Calculated properties

With HSE06, we obtain for C9H15N9OZn [Cc, No. 9] a computed E_g^dir of 5.97 eV and a computed E_gap with SO coupling of 5.97 eV. With HSE06, we obtain for Ga(NO2)(NO3)4 [C2, No. 5] a computed E_g^dir of 3.72 eV and a computed E_gap with SO coupling of 3.72 eV. Calculations on Eu2AsBr [R-3m, No. 166] with HSE06 yield a computed E_g^dir of 0.89 eV. With r²SCAN, we obtain for Li3NbO4 [C2/m, No. 12] a computed E_g^dir of 2.91 eV. Calculations on LaBi3O4Br4 [Amm2, No. 38] with r2SCAN+rVV10 yield a computed E_g^dir of 2.72 eV and a computed E_gap with SO coupling of 2.19 eV. Calculations on Dy15H4O15F11 [Cm, No. 8] with HSE06 (remark: 4f levels left out) yield a computed E_g^dir of 5.08 eV and a computed E_gap with SO coupling of 4.94 eV. With HSE06, we obtain for Sr2FeScO5 [Cmc21] a computed E_g^dir of 4.21 eV. Calculations on Sr(BrO3)2 [Cc] with HSE06 yield a computed E_g^dir of 6.07 eV and a computed E_gap with SO coupling of 6.00 eV. With HSE06, we obtain for Al2VBr8 [C2/c, No. 15] a computed E_g^dir of 4.34 eV. With GW (G0W0@r2SCAN), we obtain for hexagonal ZnIn2S4 [P-3m1, No. 164] a computed E_g^dir of 1.40 eV, a spectral weight of the quasiparticle peak at the VBM of 0.75, a quasiparticle renormalization factor Z at the CBM of 0.78, a computed E_gap with SO coupling of 1.34 eV and a computed SOC-corrected minimum direct gap of 1.39 eV. Experiment gives ZnIn2S4 (hexagonal, P63mc) a band gap of 2.4 eV (powder, UV-vis diffuse reflectance). Experiment gives ZnIn2S4 (phase not stated) a band gap of 2.6 eV (single crystal, photoelectric measurements). Calculations on MgPtAu2O4 [P2/m] with HSE06 yield a computed E_g^dir of 1.49 eV, a computed E_gap with SO coupling of 0.75 eV and a computed SOC-corrected minimum direct gap of 1.47 eV. Calculations on Ce3GeO8 [I-42m, No. 121] with HSE06 yield a computed E_g^dir of 3.41 eV and a computed E_gap with SO coupling of 3.26 eV. With HSE06, we obtain for Ca2PbSnTe4 [R-3m, No. 166] a computed E_g^dir of 1.74 eV. Calculations on NaBaMoF6 [P312] with HSE06 yield a computed E_g^dir of 4.43 eV. With r²SCAN, we obtain for MgAl2O4 [Cmcm] a computed E_g^dir of 6.16 eV. Calculations on BaSe2F10 [C2/c] with HSE06 yield a computed E_g^dir of 6.54 eV and a computed E_gap with SO coupling of 6.40 eV. Calculations on K2ZnSnBr6 [R3, No. 146] with HSE06 yield a computed E_g^dir of 3.50 eV, a computed E_gap with SO coupling of 3.42 eV and a computed SOC-corrected minimum direct gap of 3.46 eV. With r2SCAN+U, we obtain for NaTiF4 [Pbcn, No. 60] a computed E_g^dir of 2.35 eV. Calculations on Rb4ZnGa12Sb4P6 [I-43m, No. 217] with HSE06 yield a computed E_g^dir of 1.76 eV. With HSE06, we obtain for Cs3Fe2F9 [P63/mmc, No. 194] a computed E_g^dir of 5.31 eV. With HSE06, we obtain for TaZnCN [P3m1, No. 156] a computed E_g^dir of 1.45 eV and a computed E_gap with SO coupling of 0.52 eV. Calculations on Na2FeAlO4 [P2/m] with HSE06 yield a computed E_g^dir of 3.08 eV. With r²SCAN, we obtain for Li4GaF7 [F-43m, No. 216] a computed E_g^dir of 7.25 eV. Calculations on stannite-type Cu2ZnGeS4 with HSE06 yield a computed E_g^dir of 1.70 eV, a density of 4.32 g/cc and an energy relative to competing phases of 6 meV per atom. As measured, Cu2ZnGeS4 (I-42m) has a band gap of 2.25 eV (stannite, 300 K, direct) and a density of 4.354 g/cm³ (stannite, 300 K, X-ray).